First-principles data

At the DFT-PBE level, TiGa (Pm-3m, no. 221) shows a DOS near EF (about ±0.2 eV) of 1.324 states/eV per atom and a mean Fermi speed of 2.632 10⁵ m/s.
According to DFT-PBE, MgAuSn (P63mc, no. 186) (on the lattice of YAuSn) has a DOS near EF (about ±0.2 eV) of 0.489 states/eV per atom.
According to DFT-r2SCAN, face-centered cubic palladium has a DOS near EF (about ±0.2 eV) of 2.062 states/eV per atom, a mean Fermi speed of 2.885 10⁵ m/s, a Drude plasma energy ħω_p averaged over directions of 7.281 eV and a directionally averaged resistivity–mean free path product of 4.485 10⁻¹⁶ Ω m². In the lab, Pd (Fm-3m) shows a plasma energy of 5.46 eV (Drude fit by eye to infrared optical constants).
According to DFT-r2SCAN, Ru2Pt (P-3m1, no. 164) has a DOS near EF (about ±0.2 eV) of 0.995 states/eV per atom and a mean Fermi speed of 5.430 10⁵ m/s.
According to PBE+D3(BJ), a sheet of TaSe2 (two layers, turned 180°, Se over a hollow) has a DOS near EF (about ±0.2 eV) of 0.781 states/eV per atom and a bilayer binding energy of 0.576 J m-2.
At the DFT-r2SCAN level, VZrCSi (P4/mmm) shows a DOS near EF (about ±0.2 eV) of 0.593 states/eV per atom and a mean Fermi speed of 3.309 10⁵ m/s.
According to DFT-r2SCAN, NbRuSi (F-43m, no. 216) (on the lattice of VRuSi) has a DOS near EF (about ±0.2 eV) of 1.019 states/eV per atom, a mean Fermi speed of 3.699 10⁵ m/s, a Drude plasma energy ħω_p averaged over directions of 5.345 eV and a directionally averaged resistivity–mean free path product of 7.118 10⁻¹⁶ Ω m².
At the DFT-PBEsol level, TaVN2 (P-6m2) shows a DOS near EF (about ±0.2 eV) of 0.091 states/eV per atom, a Voigt–Reuss–Hill shear modulus of 255.6 GPa, a Young's modulus (Voigt–Reuss–Hill average) of 617.0 GPa, an elastic constant C11 of 647.9 GPa, an elastic constant C12 of 199.1 GPa and an elastic constant C13 of 148.6 GPa.
According to DFT-PBEsol, A15 V3Si (Pm-3n) has a DOS near EF (about ±0.2 eV) of 1.483 states/eV per atom.
At the revPBE level, L12 Pt3Sn (Pm-3m) (at 8 GPa) shows a DOS near EF (about ±0.2 eV) of 0.284 states/eV per atom and a mean Fermi speed of 3.237 10⁵ m/s.
According to DFT-PBEsol, HfNbC2 (R-3m, no. 166) has a DOS near EF (about ±0.2 eV) of 0.310 states/eV per atom, a mean Fermi speed of 6.474 10⁵ m/s, a Drude plasma energy ħω_p averaged over directions of 5.721 eV, a free-carrier plasma energy in the ab plane of 5.609 eV, a Drude ħω_p (c-axis component) of 5.939 eV and a directionally averaged resistivity–mean free path product of 10.54 10⁻¹⁶ Ω m².
According to optB86b-vdW, Ti2NbCN2 (I4/mmm) (on the lattice of Ti2HfCN2) has a DOS near EF (about ±0.2 eV) of 0.382 states/eV per atom.
At the WC level, the (100) surface of RuCuAl4 (P4/nmm) (8.3 Å film) shows a DOS near EF (about ±0.2 eV) of 0.392 states/eV per atom.
According to DFT-PBE, hcp Re (P63/mmc) has a DOS near EF (about ±0.2 eV) of 0.871 states/eV per atom and a mean Fermi speed of 5.368 10⁵ m/s.
At the PBEsol+SOC level, B33 ZrNi (Cmcm) shows a DOS near EF (about ±0.2 eV) of 0.686 states/eV per atom and a mean Fermi speed of 3.125 10⁵ m/s.
At the DFT-PBE level, tr3-calcium disilicide (at 2 GPa) shows a DOS near EF (about ±0.2 eV) of 0.232 states/eV per atom and a mean Fermi speed of 4.036 10⁵ m/s.